Calculated properties

Task: estimate the HSEsol result for a 2D sheet of ScSbSe2Te (remark: doubtful).
Answer: E_vac − E_VBM 5.17 eV

Task: estimate the HSE06 with spin–orbit coupling result for free holes in CaIr2B2 (Fddd).
Answer: absolute Seebeck coefficient S(T = 300 K) at doping level N = 1e+18 cm⁻³ 6 μV K⁻¹, absolute Seebeck coefficient S(T = 300 K) at doping level N = 1e+19 cm⁻³ 6 μV K⁻¹, absolute Seebeck coefficient S(T = 300 K) at doping level N = 1e+20 cm⁻³ 6 μV K⁻¹ and absolute Seebeck coefficient S(T = 300 K) at doping level N = 1e+21 cm⁻³ 13 μV K⁻¹

Q: What does r²SCAN+rVV10 give for Ca3TeS2 (P-3m1) (at 600 K)?
A: The lattice thermal conductivity κ_L is 3.1 W/(m·K), the κ_L (isotopically pure) is 3.2 W/(m·K), the κ_ph with boundary scattering for 100 nm grains is 2.4 W/(m·K), the lattice thermal diffusivity (D_lat) is 2.0 mm²/s, the heat capacity at constant volume (C_v) is 1.59 MJ/(m³ K) and the specific-heat-weighted anharmonic phonon linewidth in percent of frequency is 2.6.

Q: What does DFT-LDA give for Cu_i^{×} in Na2CdSiSe4 (I-42m) (32-atom cell, from the pure elements) (remark: doubtful: it includes the strain energy of another functional's geometry)?
A: The E_f is 1.95 eV.

Q: What does r²SCAN+rVV10 give for the (11-20) surface of Ge4Te3Se (R3m) (ending in half a plane of Te over Ge, from the bulk band edges)?
A: The E_vac − E_VBM is 4.55 eV.

Q: What does r²SCAN+rVV10 give for La2S3 (R-3c)?
A: The average volume per atom is 29.4 Å^3/atom.
In the lab, La2S3 (Pnma) shows a volume of 25.78 Å³/atom (diffraction).

Task: estimate the r2SCAN meta-GGA result for Zr3Co2IrGa3 (P-62m).
Answer: magnetic moment per atom 0.00 μB per atom

Q: What does HSE06 with spin–orbit coupling give for a Ge/Ga0.4375Al0.5625As heterostructure, coherently strained to (110)-oriented Ge?
A: The VBO (Ge relative to Ga0.4375Al0.5625As) is 0.949 eV, the calculated E_g(Ge) is 0.716 eV and the calculated E_g(Ga0.4375Al0.5625As) is 1.941 eV.